DFT results

Crystal; Space group; System; Method; Remark; Result; experiment
TlGaF6; R-3; -; DFT (PBEsol); -; calculated band gap 2.87 eV; -
WMoN2; P-6m2; -; DFT (PBEsol); -; "density of states within about 0.2 eV of the Fermi level 0.511 states/eV per atom; mean Fermi velocity 6.373 10⁵ m/s; Drude plasma energy (mean over directions) 7.812 eV; Drude plasma energy (in the basal plane) 7.394 eV; Drude plasma energy (along c) 8.587 eV; resistivity times mean free path, ρλ (mean over directions) 5.472 10⁻¹⁶ Ω m²"; -
K2NaOI; Cmcm; -; r2SCAN+rVV10; -; "density 2.74 g/cm³; cohesive energy 2.83 eV/atom"; -
LiNiSb; F-43m; -; DFT (r2SCAN); -; "share of sunlight that a flat surface absorbs 29 %; plasmonic quality −ε1/ε2 at 555 nm 1.10; reflectance at 555 nm 63 %; transmittance of daylight through a film 10 nm thick 53 %; contrast of the reflectance between polarisations at 555 nm 0 points; ratio of the second-greatest to the greatest of the three principal plasma energies 1"; -
hafnium (Hf); Fm-3m; -; DFT (r2SCAN); -; "density of states within about 0.2 eV of the Fermi level 1.355 states/eV per atom; mean Fermi velocity 4.545 10⁵ m/s"; -
fluorite-type PtGa2; -; (110) in-plane biaxial strain of +1%; DFT (LDA); -; volume 17.0 Å³ per atom; unstrained PtGa2 (Fm-3m): volume = 17.21 Å³/atom (diffraction)
delafossite CuInO2; R-3m; -; DFT (PBEsol); -; "elastic constant C44 17.58 GPa; highest zone-centre vibration of the computed cell 655.7 cm⁻¹; Poisson's ratio (Hill average) 0.375; longitudinal speed of sound in a polycrystal 5.361 km/s; transverse speed of sound in a polycrystal 2.397 km/s; elastic Debye temperature 336.6 K"; -
Ba2ThO4; Cmce; -; hybrid DFT (HSE06); -; calculated band gap 4.70 eV; -
MnFeTe2; Pna21; -; r2SCAN+rVV10; -; "largest atomic moment 4.30 μB; magnetisation 0.10 T; lead of parallel spins over the best other order -154 meV per magnetic atom"; -
antifluorite potassium selenide; -; -; DFT (r2SCAN); -; "Poisson's ratio (Hill average) 0.291; longitudinal speed of sound in a polycrystal 3.559 km/s; transverse speed of sound in a polycrystal 1.931 km/s; elastic Debye temperature 191.1 K"; -
WSeTe; -; nanosheet, strained +1.2% along both in-plane axes; DFT (LDA); -; calculated smallest direct gap 1.402 eV; -
Rb2PdSe2S4; P42/m; -; r2SCAN+rVV10; -; "density 3.91 g/cm³; energy above competing phases 35 meV/atom; cohesive energy 3.28 eV/atom"; -
ZrPO3N; Ima2; -; r2SCAN+rVV10; -; "density 4.72 g/cm³; energy above competing phases -29 meV/atom; cohesive energy 6.46 eV/atom"; -
silver (Ag); Fm-3m; -; optB86b-vdW; -; volume 17.1 Å³ per atom; volume = 17.06 Å³/atom (diffraction)
LiAg; Pm-3m; same cell size and shape as MgAg; DFT (PBEsol); -; "mean distance to the nearest neighbour 2.844 Å; mean distance from the Li site to its 8 nearest neighbours 2.844 Å"; -
CaMg4B; P-3m1; -; DFT (PBEsol); -; formation energy -0.03 eV per atom; -
CuBSeS; Cc; temperature: 300, bands: hse06, carriers: holes, doping: 19; strained cells' levels (r2SCAN, without spin-orbit coupling); -; holes' deformation potential 1.7 eV; -
hexagonal gallium nitride; -; (0001) in-plane biaxial strain of -3%; DFT (PBEsol); doubtful; strain normal to the (0001) plane 1.540 %; -
platinum(II) sulfide (PtS); P42/mmc; under 6 GPa pressure; HSEsol; -; calculated smallest direct gap 1.795 eV; PtS (P42/mmc) at ambient pressure: band gap = 0.64 eV (thermal gap)
adamite (Zn2(AsO4)(OH)); -; -; a hybrid's calculation of manganese's light (HSE06 ΔSCF on r2SCAN+U's structure, scaled to measurement); -; energy of Mn²⁺'s emission 1.57 eV; -
tetragonal rutile tin dioxide; -; rutile-type starting structure; rSCAN; -; calculated band gap 1.58 eV; band gap = 3.6 eV (300 K, optical)
Li2ThP2; P-3m1; -; r2SCAN+rVV10; -; calculated least direct gap 1.67 eV; -
YSbO2I2; Cm; -; optB86b-vdW; -; density 5.84 g/cm³; -
Yb2Ni12P7; P-6; -; DFT (r2SCAN); -; calculated band gap 0.00 eV; band gap = 0 eV (Zr2Fe12P7 type, a metal, no gap)